HgTaVO6 in Cm
functional: r2SCAN+D4
remark: without LO-TO splitting
highest zone-center phonon frequency: 929 cm-1

BeHgZnTe3 in P3m1
functional: DFT (PBE)
remark: without LO-TO splitting
highest zone-center phonon frequency: 452 cm-1

lithium metaphosphate in R-3c
functional: DFT (PBEsol)
remark: without LO-TO splitting
highest zone-center phonon frequency: 1212 cm-1

RhIrAl2 in P4/mmm
functional: DFT (PBEsol)
remark: without LO-TO splitting
highest zone-center phonon frequency: 426 cm-1

Zn4Be3Si3O12S in P-43n
functional: DFT (r2SCAN)
remark: without LO-TO splitting
highest zone-center phonon frequency: 1013 cm-1

NbIr3 in Pm-3m
functional: DFT (PBE)
remark: without LO-TO splitting
highest zone-center phonon frequency: 164 cm-1

ZrTiN2 in R-3m
functional: PET-OMAD-S (machine-learned potential)
remark: without LO-TO splitting
highest zone-center phonon frequency: 536 cm-1

CaCu5-type YCu5 in P6/mmm
functional: DFT-LDA
remark: without LO-TO splitting
highest zone-center phonon frequency: 295 cm-1

wurtzite cadmium selenide, P = 1.5 GPa
functional: DFT (PBEsol)
remark: without LO-TO splitting
highest zone-center phonon frequency: 193 cm-1

calcium selenate in I4_1/a
functional: DFT (PBEsol)
remark: doubtful; without LO-TO splitting
highest zone-center phonon frequency: 831 cm-1

TaCo2Al in P4/mmm
functional: DFT (PBEsol)
remark: without LO-TO splitting
highest zone-center phonon frequency: 349 cm-1

Mg2HgSeTe2 in I-4m2
functional: DFT (PBEsol)
remark: without LO-TO splitting
highest zone-center phonon frequency: 273 cm-1

TiWGe2 in P4mm
functional: DFT (r2SCAN)
remark: without LO-TO splitting
highest zone-center phonon frequency: 343 cm-1

RbCuTiTe3 in C222_1
functional: DFT (r2SCAN)
remark: without LO-TO splitting
highest zone-center phonon frequency: 321 cm-1

D022 TaAl3 in I4/mmm, -2.4% biaxial strain in the (110) plane
functional: PET-OMAD-S (machine-learned potential)
remark: without LO-TO splitting
highest zone-center phonon frequency: 390 cm-1

anti-CdI2-type tantalum hemicarbide, under biaxial strain of -1.2% in the (0001) plane
functional: DFT (r2SCAN)
remark: without LO-TO splitting
highest zone-center phonon frequency: 672 cm-1

aluminum nitride, P = 10 GPa
functional: DFT (PBEsol)
remark: without LO-TO splitting
highest zone-center phonon frequency: 753 cm-1
observed: AlN (F-43m): highest zone-centre phonon 646 cm⁻¹ (film, infrared spectroscopic ellipsometry)

cadmium telluride, under biaxial strain of +1.5% in the (001) plane
functional: DFT (PBEsol)
remark: without LO-TO splitting
highest zone-center phonon frequency: 140 cm-1
observed: unstrained CdTe (F-43m): highest zone-centre phonon 141 cm⁻¹ (Raman scattering)

FeTiS in F-43m
functional: hybrid DFT (HSE06)
remark: without LO-TO splitting
highest zone-center phonon frequency: 329 cm-1

calcium acetylide in I4/mmm
functional: DFT (PBEsol)
remark: without LO-TO splitting
highest zone-center phonon frequency: 1862 cm-1
observed: highest zone-centre phonon 1860 cm⁻¹ (powder)

Ca2AsBr in R-3m
functional: PET-OMAD-S (machine-learned potential)
remark: without LO-TO splitting
highest zone-center phonon frequency: 231 cm-1

KAsTe2 in R-3m
functional: r2SCAN+rVV10
remark: without LO-TO splitting
highest zone-center phonon frequency: 187 cm-1

CsCl-type ScAg
functional: DFT (PBEsol)
remark: without LO-TO splitting
highest zone-center phonon frequency: 168 cm-1

antifluorite Mg2Ge in Fm-3m
functional: PET-OMAD-S (machine-learned potential)
remark: without LO-TO splitting
highest zone-center phonon frequency: 249 cm-1